Computed values

[r2SCAN+rVV10] RhTe3 (P21/c): modulus of rigidity = 39 GPa, elastic modulus = 97 GPa
[r²SCAN] In₃PuS₆ (indium plutonium sulfide) (#11): absolute value of the spin moment μS at the Pu site (SOC included) = 4.52 μ_B, spin contribution to the total magnetic moment with SOC = 4.84 μB per formula unit
[HSE06] orthorhombic yttrium tungstate (#60), vacant O site (VO), 8d site (0.24, 0.18, 0.48): (0/2+) level relative to the valence band maximum = 3.59 eV, (0/2+) level's depth below the conduction band minimum = 2.57 eV
[GW (G₀W₀@r2SCAN)] ZrS2 (R-3m), +3% biaxial strain in the (0001) plane, other dimensions held: calculated energy band gap = 1.97 eV [lab value: unstrained ZrS2 (P-3m1): band gap = 1.7 eV]
[r²SCAN] Ti9InGa2 (P4/mmm): magnetization M = 0.00 μB/atom
[r²SCAN] Ca2Pd4As3P (P-4m2): zz component of the Ca electric-field-gradient tensor in its principal axis system = 0.12 ×10²¹ V/m², η of the EFG at Ca = 0.21, abs(CQ) for Ca = 0.119 MHz, position of the highest-frequency peak in the calcium NQR spectrum = 0.025 MHz, zz component of the P electric-field-gradient tensor in its principal axis system = -3.90 ×10²¹ V/m², η of the EFG at P = 0.00
[r²SCAN] Sc₂MgPd₂ intermetallic (#127): bulk modulus B0 = 95 GPa
[r²SCAN] SrIrSi₃ (strontium iridium silicide) (#107) (remark: metallic, and in good metals electrons carry most of the heat): bulk/shear modulus ratio = 1.97, longitudinal sound velocity = 5.33 km s⁻¹, shear-wave speed cs = 2.93 km s⁻¹, mean sound speed = 3.27 km s⁻¹, Debye temperature TD = 370 K, lower limit of lattice thermal conductivity = 0.90 W/(m·K)
[r²SCAN] La₅Ni₂Ga₃ intermetallic (#63): mean net atomic charge of La from Bader analysis = 1.00 e, mean net atomic charge of Ni from Bader analysis = -0.84 e, mean net atomic charge of Ga from Bader analysis = -1.10 e
[r²SCAN] Ba₂Ni₂Zn intermetallic (#71): zz component of the Ba electric-field-gradient tensor in its principal axis system = 3.39 ×10²¹ V/m², η of the EFG at Ba = 0.11, abs(CQ) for Ba = 19.4 MHz, position of the highest-frequency peak in the barium NQR spectrum = 9.70 MHz, zz component of the Ni electric-field-gradient tensor in its principal axis system = -2.38 ×10²¹ V/m², η of the EFG at Ni = 0.49
[r²SCAN] Nb₃Au/4H-SiC(0001) metal-semiconductor junction: interfacial energy = 1.70 J/m2
[r²SCAN] CuNaKP₂O₇ (#14): electron density-of-states effective mass = 27 mₑ, effective DOS Nc (T = 300 K) = 3.5e+21 cm^-3, energy difference from the first conduction band to the next with the same spin = 0.00 eV, hole density-of-states effective mass = 26 mₑ, effective density of states for holes at T = 300 K = 3.4e+21 cm^-3, ΔE to next VB (same spin) = 0.00 eV
[r²SCAN] BaMg₆Zn₄ intermetallic (#187), (213̄0)-oriented surface: surface energy = 0.79 J/m2
[r²SCAN] PtCuLa₄Ba₂O₁₀ (#65), 600 K: phonon frequency at 50% of cumulative κ_lat (grain size 100 nm) = 66 cm⁻¹, phonon frequency at 90% of cumulative κ_lat (grain size 100 nm) = 416 cm⁻¹
[r2SCAN+U+rVV10] MnRb₂Br₃Cl (#40): Weiss constant θ = -0.74 K
[r2SCAN+U] MgCoO₂ (magnesium cobalt oxide) (#11): elastic stiffness constant C44 = 101 GPa, elastic stiffness constant C55 = 103 GPa, elastic stiffness constant C66 = 103 GPa, elastic stiffness constant C15 = 0.5 GPa, elastic stiffness constant C25 = 13.5 GPa, elastic stiffness constant C35 = -14.1 GPa
[r2SCAN+rVV10] BaAs₂Te₂Se₆ (#2): bulk modulus B0 = 22 GPa
[r2SCAN+rVV10 with HSE06 band edges] SnAg₂TeSe₂ (#36), Eu on the Ag site (EuAg) (remark: further charges may be stable): number of unpaired electrons in the +1 charge state = 7
[r²SCAN] NiRhAs (nickel rhodium arsenide) (#62): zz component of the Ni electric-field-gradient tensor in its principal axis system = 1.02 ×10²¹ V/m², η of the EFG at Ni = 0.02, abs(CQ) for Ni = 3.98 MHz, position of the highest-frequency peak in the nickel NQR spectrum = 1.99 MHz, zz component of the Rh electric-field-gradient tensor in its principal axis system = -2.26 ×10²¹ V/m², η of the EFG at Rh = 0.24
[r2SCAN with HSE06 band edges] orthorhombic lanthanum scandate (#62), La-on-Sc antisite defect (LaSc): emission FWHM at 300 K for electron capture in charge state +1 = 0.66 eV
[HSE06] calcium indium sulfide (#91): calculated minimum direct energy gap = 1.93 eV, calculated band gap with SOC = 1.90 eV [lab value: CaIn2S4 (Fd-3m): optical gap = 2.03 eV (powder, direct, hydrothermal microspheres, UV-Vis DRS Tauc plot), band gap = 1.98 eV]
[r2SCAN+rVV10] cubic perovskite cesium tin bromide: bulk/shear modulus ratio = 2.20, longitudinal sound velocity = 2.99 km s⁻¹, shear-wave speed cs = 1.59 km s⁻¹, mean sound speed = 1.78 km s⁻¹, Debye temperature TD = 157 K, lower limit of lattice thermal conductivity = 0.30 W/(m·K)
[r²SCAN] MnNi₄Ga₃ intermetallic (#166): average volume per atom = 12.0 Å³ per atom
[HSE06] MoS2 (P63/mmc): electronic dielectric constant = 10.0, RI = 3.17, birefringence = 1.619, R (below Eg) = 0.270, αe = 10.6 Å³ per formula unit [lab value: electronic permittivity = 15.2 (2H, in the basal plane, infrared reflectivity), refractive index = 4.7 (molybdenite, at 589.3 nm), size of the birefringence = 1.34 (layered, uniaxial, at 1550 nm, optically negative, spectroscopic ellipsometry)]